Computed values

At the r2SCAN level, iseite (Mn2Mo3O8) shows a highest magnetic moment on any atom of 4.07 Bohr magnetons, a Js of 0.00 T and an E(lowest non-FM order) − E(FM) of -20 meV per magnetic atom. In the lab, it shows an ordered moment of 4.2 μB (for Mn, with the two Mn sites' moments constrained to be equal, at 2 K, by neutron diffraction, on a powder).

At the r2SCAN level, CoAuTe2 in R-3m shows an electric field gradient Vzz at Co of 4.72 ×10²¹ V/m², an asymmetry parameter of the electric field gradient at Co of 0.00, a modulus of the cobalt nuclear quadrupole coupling e²Qq/h of 48.0 MHz, a Co NQR frequency ν_NQR (highest line) of 10.3 MHz, an electric field gradient Vzz at Te of 11.2 ×10²¹ V/m² and an asymmetry parameter of the electric field gradient at Te of 0.00.

According to r2SCAN, Hf2Rh4Pt2B in I4/mmm has an electric field gradient Vzz at B of 0.16 ×10²¹ V/m², an asymmetry parameter of the electric field gradient at B of 0.00, a modulus of the boron nuclear quadrupole coupling e²Qq/h of 0.152 MHz and a B NQR frequency ν_NQR (highest line) of 0.076 MHz.

At the r2SCAN and r2SCAN+rVV10 level, CuInSe4Si in I-4 shows a high-frequency dielectric constant of 7.55, an ε_ionic of 2.58, an optical index n of 2.75, a birefringence δ of 0.014, a sub-bandgap reflectance of 0.217 and a high-frequency polarizability α∞ of 28.2 Å³ per formula unit.

At the r2SCAN+rVV10 level, As2Ba2Mg in Ibam shows an energy above the convex hull of 0.0 meV per atom, an atomization energy per atom of 3.75 eV atom⁻¹ and a density ρ of 4.70 g/cc.

At the r2SCAN level, ZrTiGe2Sb2 in P4mm shows a ⟨ε2^inter⟩ (800–2500 nm) of 16.

According to r2SCAN shifted to the HSE06 gap+SOC, AgPbBiF6 in P-31c has a lowest photon energy with direct absorption coefficient α_dir ≥ 1 μm⁻¹ of 4.51 eV, a calculated absorption threshold measured from the band-gap energy of 0.46 eV, a lowest photon energy with direct absorption coefficient α_dir ≥ 10 μm⁻¹ of 4.70 eV, a direct-transition absorption coefficient α(589 nm) of 0.00 per μm and an ideal solar cell efficiency for a 0.5 μm thick absorber with direct absorption only of 0.0 %.

According to r2SCAN+rVV10 and r2SCAN, CuBe2GaTe4 in I-42m has an electron Fröhlich coupling constant of 0.207, a polaron binding energy E_pol (electron) of 7.6 meV, a polaronic electron mass of 0.35 m_e, a Fröhlich polaron coupling constant for holes of 0.223, a stabilisation energy of the hole polaron of 8.2 meV and a polaron-renormalized hole effective mass of 0.37 m_e.

According to r2SCAN, a neutral Ba vacancy in Ba5Pt2O9 in P321 (site 2d at 1/3 2/3 0.25, Ba-rich) has a formation energy before relaxation of 6.76 eV and a total moment difference (final − initial) of 2 Bohr magnetons.

At the r2SCAN+rVV10 level, LaOF(101) covered by hexagonal CdS(10-10) shows a work of separation per unit area of 0.92 J m⁻², a shortest interatomic distance across the interface of 2.23 Å and a dipole potential step across the interface of 1.32 eV.

At the r2SCAN level, ScW in P4/nmm (at the lattice parameters of TiW) (remark: without LO-TO splitting) shows a highest phonon wavenumber at q = 0 (without LO–TO splitting) of 312 cm^-1.

At the r2SCAN+U+rVV10 level, Br4CoTl in P-1 shows an electric field gradient Vzz at Tl of -16.2 ×10²¹ V/m², an asymmetry parameter of the electric field gradient at Tl of 0.37, an electric field gradient Vzz at Co of -3.06 ×10²¹ V/m², an asymmetry parameter of the electric field gradient at Co of 0.35, a modulus of the cobalt nuclear quadrupole coupling e²Qq/h of 31.1 MHz and a Co NQR frequency ν_NQR (highest line) of 6.58 MHz.

At the r2SCAN level, As2MgNi4 in P4_2/mnm shows a V/N of 13.3 Å3/atom.

At the HISS+SOC level, CsI5Rb4 in Immm shows an electron effective mass m* of 0.35 m_e.

At the r2SCAN shifted to the HSE06 gap level, Al3O4F in Cc shows a long-wavelength index of refraction of 1.65, a high-frequency dielectric constant of 2.71, a refractive index at 589 nm of 1.66, a long-wavelength refractive-index anisotropy of 0.019, an optical anisotropy Δn (589 nm) of 0.019 and an Abbe number (νd) of 95.

According to r2SCAN, Sc3Zn8 in Immm has a Re εr at 633 nm wavelength of -4.4 and an imaginary part of the dielectric function at 633 nm of 11.